Within r2SCAN meta-GGA, KNb3O8 (Cmcm) is found to have a density of 4.08 g/cc, an E<sub>hull</sub> (compound itself excluded from the hull) of 4 meV per atom and a cohesion energy of 6.42 eV atom⁻¹. Within r2SCAN meta-GGA, Li<sub>4</sub>YbMg<sub>4</sub> (I4/mmm, tetragonal) is found to have a density of 2.39 g/cc, an E<sub>hull</sub> (compound itself excluded from the hull) of 55 meV per atom, a cohesion energy of 1.70 eV atom⁻¹ and a density of states at the Fermi level of 0.52 per eV per atom. TmPtScO5 (Cm) was studied in r2SCAN meta-GGA, where its density equals 8.56 g/cc and its E<sub>hull</sub> (compound itself excluded from the hull) equals 60 meV per atom. Within rev-vdW-DF2, tetrafluoromethane (CF<sub>4</sub>) (I-43m, cubic) is found to have a density of 1.96 g/cc and an E<sub>hull</sub> (compound itself excluded from the hull) of 7 meV per atom. Within r2SCAN meta-GGA, Sc<sub>3</sub>RuSi<sub>3</sub> (C2/m, monoclinic) is found to have a density of 4.36 g/cc, an E<sub>hull</sub> (compound itself excluded from the hull) of 9 meV per atom, a cohesion energy of 5.54 eV atom⁻¹ and a density of states at the Fermi level of 0.42 per eV per atom. Within r2SCAN+D4, W<sub>2</sub>Mo<sub>2</sub>P<sub>3</sub>Te<sub>2</sub> (R3m, rhombohedral) is found to have a density of 9.38 g/cc and a density of states at the Fermi level of 0.285 per eV per atom. WTaB glass (atomic ratio W:Ta:B = 58:5:37) was studied in r2SCAN meta-GGA (remark: a learned potential made the glass), where its density equals 15.8 g/cc. Within r2SCAN+rVV10, WAl<sub>2</sub>As<sub>4</sub> (P1, triclinic) is found to have a density of 6.14 g/cc, an E<sub>hull</sub> (compound itself excluded from the hull) of 105 meV per atom, a cohesion energy of 4.30 eV atom⁻¹ and a density of states at the Fermi level of 0.11 per eV per atom. Rb<sub>2</sub>NiO<sub>2</sub> (I4/mmm, tetragonal) was studied in r2SCAN+U, where its density equals 3.85 g/cc and its E<sub>hull</sub> (compound itself excluded from the hull) equals -57 meV per atom. Within r2SCAN+rVV10, GdAg<sub>12</sub>Cd<sub>11</sub>Ga<sub>12</sub>AsTe<sub>35</sub> (Cm, monoclinic) is found to have a density of 5.88 g/cc, an E<sub>hull</sub> (compound itself excluded from the hull) of 45 meV per atom and a cohesion energy of 2.92 eV atom⁻¹. ordered Mg<sub>0.5</sub>Zn<sub>0.5</sub>Sb<sub>2</sub> (P2<sub>1</sub>/c, monoclinic) was studied in r2SCAN+rVV10, where its density equals 4.80 g/cc and its cohesion energy equals 2.53 eV atom⁻¹. Ba3Ca2Si2N6 (C2/c) was studied in r2SCAN meta-GGA, where its density equals 4.69 g/cc, its E<sub>hull</sub> (compound itself excluded from the hull) equals -35 meV per atom and its cohesion energy equals 4.95 eV atom⁻¹. Ta–Y–Al–O glass (24.2 at.% Ta, 4.2 at.% Y, 1.8 at.% Al and 69.7 at.% O) was studied in r2SCAN+rVV10 (remark: a learned potential made the glass), where its density equals 7.19 g/cc. Ga<sub>4</sub>AlP<sub>2</sub>BiSb<sub>2</sub> (Cm, monoclinic) was studied in r2SCAN meta-GGA, where its density equals 5.316 g/cc, its mean nearest-neighbour distance equals 2.491 angstrom, its unit-cell parameter a equals 13.78 angstrom, its lattice constant b equals 4.172 angstrom, its cell length c equals 10.24 angstrom and its β (conventional cell) equals 119.5 °. Within r2SCAN meta-GGA, NiTi11O24 (Pmma) is found to have a density of 4.35 g/cc, an E<sub>hull</sub> (compound itself excluded from the hull) of 35 meV per atom and a cohesion energy of 6.54 eV atom⁻¹. In experiments on Ge (Fd-3m), the density is 5.3 g/cm³ (grey-white form) and the cohesive energy is 3.89 eV per atom (with the zero-point energy taken out). Within r2SCAN meta-GGA, Ge (I4/mmm) is found to have a density of 4.98 g/cc, a cohesion energy of 3.78 eV atom⁻¹ and a density of states at the Fermi level of 0.014 per eV per atom. Within r2SCAN+rVV10, vanadium(IV) sulfide (VS<sub>2</sub>) (P-6m2, hexagonal) is found to have a density of 3.62 g/cc, an E<sub>hull</sub> (compound itself excluded from the hull) of 13 meV per atom and a cohesion energy of 4.75 eV atom⁻¹. LuAgS<sub>2</sub> (I4<sub>1</sub>/amd, tetragonal) was studied in r2SCAN meta-GGA, where its density equals 6.84 g/cc. Sc<sub>2</sub>BiSe (P-6m2, hexagonal) was studied in r2SCAN+rVV10, where its density equals 6.58 g/cc, its E<sub>hull</sub> (compound itself excluded from the hull) equals 66 meV per atom, its cohesion energy equals 4.72 eV atom⁻¹ and its density of states at the Fermi level equals 0.49 per eV per atom. Within r2SCAN+rVV10, Sr<sub>15</sub>LaBi<sub>12</sub>Br<sub>4</sub> (Im-3m, cubic) is found to have a density of 5.92 g/cc, a cohesion energy of 3.44 eV atom⁻¹ and a density of states at the Fermi level of 0.608 per eV per atom. amorphous Sn64Si24Ga12 oxide was studied in r2SCAN+rVV10 (remark: a learned potential made the glass), where its density equals 5.299 g/cc, its Young's modulus of elasticity equals 98.877 GPa, its average cation coordination number equals 5.174, its mean bond length ⟨d⟩ equals 1.962 angstrom and its formation energy relative to the pure elements equals -2.009 eV atom⁻¹. AgSbTe (Pnma, orthorhombic) was studied in r2SCAN+rVV10, where its density equals 6.05 g/cc, its E<sub>hull</sub> (compound itself excluded from the hull) equals 62 meV per atom, its cohesion energy equals 2.82 eV atom⁻¹ and its density of states at the Fermi level equals 0.07 per eV per atom. Within r2SCAN meta-GGA, Er<sub>2</sub>Ir<sub>2</sub>In (Immm, orthorhombic) is found to have a density of 13.28 g/cc, an E<sub>hull</sub> (compound itself excluded from the hull) of -2 meV per atom and a density of states at the Fermi level of 0.62 per eV per atom. Cu2ICl (P-4m2) was studied in r2SCAN meta-GGA, where its density equals 5.193 g/cc, its mean nearest-neighbour distance equals 2.423 angstrom, its mean bond length at the I site for 4-fold coordination equals 2.575 angstrom and its mean bond length at the Cl site for 4-fold coordination equals 2.372 angstrom.